Compound, Symmetry, Case, Method, Result, measured
BaCu2O2, "I41/amd, #141", -, "an independent-particle absorption spectrum (r2SCAN+rVV10, shifted to HSE06's gap)", birefringence Δn at 589 nm 0.050; refractive index at 589 nm 2.39; calculated absorption onset offset E_onset − E_g 0.16 eV, -
KZnP, "P63/mmc, #194", -, "an independent-particle absorption spectrum (r2SCAN+rVV10, shifted to HSE06's gap)", birefringence Δn at 589 nm 0.935; refractive index at 589 nm 2.97; calculated absorption onset offset E_onset − E_g 0.05 eV, -
Mg2WMo2O8, "Cmc21, #36", -, "an independent-particle absorption spectrum (r2SCAN, shifted to HSE06's gap)", birefringence Δn at 589 nm 0.772; refractive index at 589 nm 2.63; calculated absorption onset offset E_onset − E_g 0.02 eV, -
Rb2CuTaSe4, "Fddd, #70", -, "an independent-particle absorption spectrum (r2SCAN+rVV10, shifted to HSE06's gap)", birefringence Δn at 589 nm 0.233; refractive index at 589 nm 2.40; calculated absorption onset offset E_onset − E_g 0.22 eV, -
corundum-type gallia, -, -, "an independent-particle absorption spectrum (r2SCAN, shifted to HSE06's gap)", birefringence Δn at 589 nm 0.028; refractive index at 589 nm 1.94; calculated absorption onset offset E_onset − E_g 0.25 eV, "Ga2O3 (R-3c): refractive index = 2.01 (film, 269 nm, at 633 nm, spectroscopic ellipsometry)"
indium(I) bromide (InBr), "Cmcm, #63", -, "an independent-particle absorption spectrum (r2SCAN+rVV10, shifted to HSE06's gap)", birefringence Δn at 589 nm 0.522; refractive index at 589 nm 3.14; calculated absorption onset offset E_onset − E_g 0.50 eV, -
Sn2OF2, "C2/m, #12", -, "an independent-particle absorption spectrum (r2SCAN+rVV10, shifted to HSE06's gap)", birefringence Δn at 589 nm 0.260; refractive index at 589 nm 2.24; calculated absorption onset offset E_onset − E_g 0.15 eV, -
tritin tetroxide (Sn3O4), "Aea2, #41", -, "an independent-particle absorption spectrum (r2SCAN, shifted to HSE06's gap)", birefringence Δn at 589 nm 0.116; refractive index at 589 nm 2.42; calculated absorption onset offset E_onset − E_g 0.82 eV, -
SnSbSF3, "Pm, #6", -, "an independent-particle absorption spectrum (r2SCAN, shifted to HSE06's gap)", birefringence Δn at 589 nm 0.402; refractive index at 589 nm 2.18; calculated absorption onset offset E_onset − E_g 0.18 eV, -
NaLiSi2C4, "P3m1, #156", -, "an independent-particle absorption spectrum (r2SCAN+rVV10, shifted to HSE06's gap)", birefringence Δn at 589 nm 0.090; refractive index at 589 nm 2.57; calculated absorption onset offset E_onset − E_g 0.00 eV, -
CsRbBr6, "P21, #4", -, "an independent-particle absorption spectrum (r2SCAN, shifted to HSE06's gap)", birefringence Δn at 589 nm 1.079; refractive index at 589 nm 2.19; calculated absorption onset offset E_onset − E_g 0.20 eV, -
RbAgBr2, Cmcm, -, "an independent-particle absorption spectrum (r2SCAN+rVV10, shifted to HSE06's gap)", birefringence Δn at 589 nm 0.041; refractive index at 589 nm 1.87; calculated absorption onset offset E_onset − E_g 0.17 eV, -
Ba4BeO3Te2, P63/mmc, -, "an independent-particle absorption spectrum (r2SCAN, shifted to HSE06's gap)", birefringence Δn at 589 nm 0.005; refractive index at 589 nm 2.23; calculated absorption onset offset E_onset − E_g 0.16 eV, -
InSn2Br5, "I4/mcm, #140", -, "an independent-particle absorption spectrum (r2SCAN+rVV10, shifted to HSE06's gap)", birefringence Δn at 589 nm 0.137; refractive index at 589 nm 2.65; calculated absorption onset offset E_onset − E_g 0.27 eV, -
barium disulfide (BaS2), "C2/c, #15", -, "an independent-particle absorption spectrum (r2SCAN+rVV10, shifted to HSE06's gap)", birefringence Δn at 589 nm 0.418; refractive index at 589 nm 2.28; calculated absorption onset offset E_onset − E_g 0.22 eV, -
lead(II) molybdate (PbMoO4), "I41/amd, #141", "gap: own, wavelength: 589, thickness: 500", r2SCAN, birefringence Δn at 589 nm 0.233; Abbe number (ν_d) 14.7, "PbMoO4 (wulfenite, I41/a): size of the birefringence = 0.121 (at 589 nm, uniaxial negative)"
InF, Pbcm, -, "an independent-particle absorption spectrum (r2SCAN, shifted to HSE06's gap)", birefringence Δn at 589 nm 0.708; refractive index at 589 nm 3.11; calculated absorption onset offset E_onset − E_g 1.30 eV, -
carbon nitride (C3N4), "P-6m2, #187", -, "an independent-particle absorption spectrum (r2SCAN+rVV10, shifted to HSE06's gap)", birefringence Δn at 589 nm 0.770; refractive index at 589 nm 2.19; calculated absorption onset offset E_onset − E_g 0.44 eV, -
Hg6(PF6)Te4F3, "P3m1, #156", -, "an independent-particle absorption spectrum (r2SCAN, shifted to HSE06's gap)", birefringence Δn at 589 nm 0.012; refractive index at 589 nm 2.45; calculated absorption onset offset E_onset − E_g 0.15 eV, -
BaTeI, P21/c, -, "an independent-particle absorption spectrum (r2SCAN+rVV10, shifted to HSE06's gap)", birefringence Δn at 589 nm 0.317; refractive index at 589 nm 2.46; calculated absorption onset offset E_onset − E_g 0.45 eV, -